DFT results

Task: estimate the DFT (r2SCAN) result for In2MgS4 [Imma, no. 74].
Answer: K_0 72 GPa

Task: estimate the DFT (r2SCAN) result for Ca2Cu7Zn3 [P2/m].
Answer: per-atom electron population of the occupied Cu(3d) states 9.8, copper 3d band centre (filled states only, Fermi level at zero) -3.17 eV, per-atom electron population of the occupied Zn(3d) states 10 and zinc 3d band centre (filled states only, Fermi level at zero) -7.59 eV

Task: estimate the hybrid DFT (HSE06) result for Zn2Li2Ca3P4 [P-3m1, no. 164].
Answer: calculated lowest direct bandgap 1.554 eV, hole conductivity effective mass (directional harmonic mean) 0.285 mₑ, Hill shear modulus 47.09 GPa, Hill Young's modulus E_H 112.4 GPa, elastic stiffness c11 138.3 GPa and elastic stiffness c12 30.53 GPa

Q: What does DFT (LDA) give for 2H-NbS2 [P63/mmc] (+2.4% biaxial strain in the (0001) plane, other dimensions held)?
A: The density of states N(E) averaged over approximately E_F ± 0.2 eV is 0.944 states/eV per atom, the strain energy is 15.36 meV atom⁻¹ and the average in-plane stress (tensile positive) is 5.847 GPa.

Task: estimate the r²SCAN+rVV10 result for C4H16As2N2O8 [P2_1/c, no. 14].
Answer: electron effective mass 0.75 mₑ

Q: What does DFT (r2SCAN) give for AgRhBa2 [P2_1/m, no. 11]?
A: The formation energy is -0.23 eV/atom.

Task: estimate the DFT (r2SCAN) result for CrCo7 [Fm-3m].
Answer: net magnetization 1.09 μB/atom

Q: What does DFT (r2SCAN) give for CoSrN [P4_2/mmc, no. 131]?
A: The net magnetization is 0.00 μB/atom.

Q: What does DFT (r2SCAN) give for CrSbS2 [R-3m, no. 166]?
A: The L* (CIELAB colour) is 71, the a* coordinate in CIELAB color space is 1, the yellowness (b*) is -2 and the C*_ab is 2.

Task: estimate the DFT (r2SCAN) result for Zn2Zr5 [C2/c, no. 15].
Answer: minimum Zr–Zn interatomic distance 2.84 Å

Q: What does r²SCAN+rVV10 give for CdBiO2Cl [P2_1/m, no. 11]?
A: The shear modulus is 20.8 GPa, the Young modulus is 55.8 GPa, the Poisson's ratio is 0.34, the crystal density is 6.97 g/cm³, the inverse volume compressibility is 51.9 GPa and the universal anisotropy index (5G_V/G_R + K_V/K_R − 6) is 3.8.

Q: What does r²SCAN+rVV10 give for LaBi3S6 [P21/m] (at 300 K)?
A: The frequency below which phonons contribute 50% of κ_L is 32 cm-1 and the frequency below which phonons contribute 90% of κ_L is 104 cm-1.

Task: estimate the r²SCAN+rVV10 result for InSrNaI4 [Imma, no. 74].
Answer: mean Na Bader volume 11.0 Å^3, mean Sr Bader volume 21.0 Å^3, mean In Bader volume 31.5 Å^3 and mean I Bader volume 56.0 Å^3

Q: What does an estimate of Ce³⁺'s light (PBEsol ΔSCF and a learned potential's force constants, scaled to measurement) give for AlLaSr2O5 [Ima2, no. 46] (site: Sr2)?
A: The estimated Ce³⁺ 5d→4f emission energy is 2.27 eV.

Task: estimate the DFT (r2SCAN) result for Ba3TeO6 [R-3, no. 148].
Answer: energy above hull (E_hull) 17 meV atom⁻¹, cohesive energy (E_coh) 5.02 eV/atom, crystal density 6.18 g/cm³ and E_form (SOC) -2.474 eV/atom

Task: estimate the DFT (r2SCAN) result for GaInIr2Co2Hf2 [P-4m2, no. 115].
Answer: calculated band gap in the presence of spin-orbit coupling 0.00 eV

Task: estimate the DFT (PBEsol) result for SnSe2O6 [P2_1/c, no. 14] (+1.2% equibiaxial strain in (100)).
Answer: lowest optical phonon frequency at Γ (imaginary shown as negative) 19.18 cm-1

Q: What does DFT (PBEsol) give for Al9Mo2Nb [Fmmm, no. 69]?
A: The density of states N(E) averaged over approximately E_F ± 0.4 eV is 0.404 states/eV per atom.

Task: estimate the TASK result for LuLiTe2 [R-3m, no. 166].
Answer: electron effective mass 0.38 mₑ

Q: What does r²SCAN+SOC give for BiY3O6 [R-3, no. 148]?
A: The spin-orbit-induced spin splitting in the valence band is 0.00 meV, the α (VB spin splitting) is 0.00 eV Å, the conduction-band spin splitting is 0.00 meV and the spin-splitting coefficient α_CB is 0.00 eV Å.

Q: What does QSGW give for K2TlPO4 [Imm2]?
A: The E_onset (α = 10 μm⁻¹) is 7.327 eV, the reflectance R at λ = 589 nm is 5.877 %, the real refractive index (589 nm) is 1.640, the extinction coefficient at 589 nm is 0.000, the real refractive index (193 nm) is 1.885 and the extinction coefficient at 193 nm is 0.000.

Q: What does DFT (PBEsol) give for PdFe2NbTi2 [I4/mmm, no. 139]?
A: The speed of sound (longitudinal, polycrystalline) is 6.147 km/s, the transverse elastic wave velocity in the polycrystal is 3.134 km/s and the Debye temperature Θ_D from the average sound velocity is 437.1 K.

Q: What does r²SCAN+U give for FeCo7Ca12O24 [P2, no. 3]?
A: The per-atom electron population of the occupied Co(3d) states is 7.0, the centroid of the occupied Co 3d PDOS (E_VBM = 0) is -3.21 eV, the per-atom electron population of the occupied Fe(3d) states is 5.7, the centroid of the occupied Fe 3d PDOS (E_VBM = 0) is -5.60 eV, the per-atom electron population of the occupied O(2p) states is 5.2 and the centroid of the occupied O 2p PDOS (E_VBM = 0) is -2.58 eV.

Task: estimate the r²SCAN+rVV10 with HSE06 band edges result for rhombohedral CaSnF6(01-12) on monoclinic As2Te3(100).
Answer: valence band offset E_v(CaSnF6) − E_v(As2Te3) -6.49 eV and conduction band offset E_c(CaSnF6) − E_c(As2Te3) 0.81 eV

Task: estimate the DFT (r2SCAN) result for the (101) surface of Lu2MoO6 [I-42m] (3.9 Å film).
Answer: valence band maximum below the vacuum level 6.86 eV

Q: What does DFT (r2SCAN) give for Ti8Zn2C3N3 [P-3m1]?
A: The average partial charge on titanium by Bader partitioning is 1.64 e, the average partial charge on zinc by Bader partitioning is -0.91 e, the average partial charge on carbon by Bader partitioning is -1.90 e and the average partial charge on nitrogen by Bader partitioning is -1.86 e.

Task: estimate the DFT (r2SCAN) result for MgIr2Ga [P4/mmm] (-0.75% biaxial strain in the (100) plane).
Answer: lowest optical phonon frequency at Γ (imaginary shown as negative) 90.50 cm-1

Q: What does DFT (r2SCAN) give for a (0001) slab of PdNi4Co3 [R-3m, no. 166]?
A: The specific surface energy is 1.97 J/m².

Q: What does r²SCAN+SOC give for IrSbS [P2_1/c, no. 14]?
A: The spin-orbit-induced spin splitting in the valence band is 0.00 meV, the α (VB spin splitting) is 0.00 eV Å, the conduction-band spin splitting is 0.00 meV and the spin-splitting coefficient α_CB is 0.00 eV Å.

Task: estimate the DFT (PBEsol) result for Mn2LuSi2 [I4/mmm, no. 139].
Answer: density of states N(E) averaged over approximately E_F ± 0.2 eV 0.511 states/eV per atom, near-E_F spin polarization 0.29 % and highest spin magnetic moment among all atomic sites 1.755 μ_B

Q: What does r²SCAN with HSE06 band edges give for the point defect V_O in Ca2Ge3O8 [C2/m, no. 12] (lattice site 8j, frac. coords. 0.1 0.22 0.89, grown under conditions where the defect forms most readily) (remark: further charges may be stable)?
A: The defect formation energy of the +2 charge state for E_F at the valence band edge is -3.81 eV, the defect formation energy of the +1 charge state for E_F at the valence band edge is -0.78 eV and the defect formation energy of the 0 charge state for E_F at the valence band edge is 1.91 eV.

Q: What does MVS give for the (010) surface of ScPdP [Pnma] (7.6 Å film)?
A: The E_vac − E_CBM is 3.72 eV.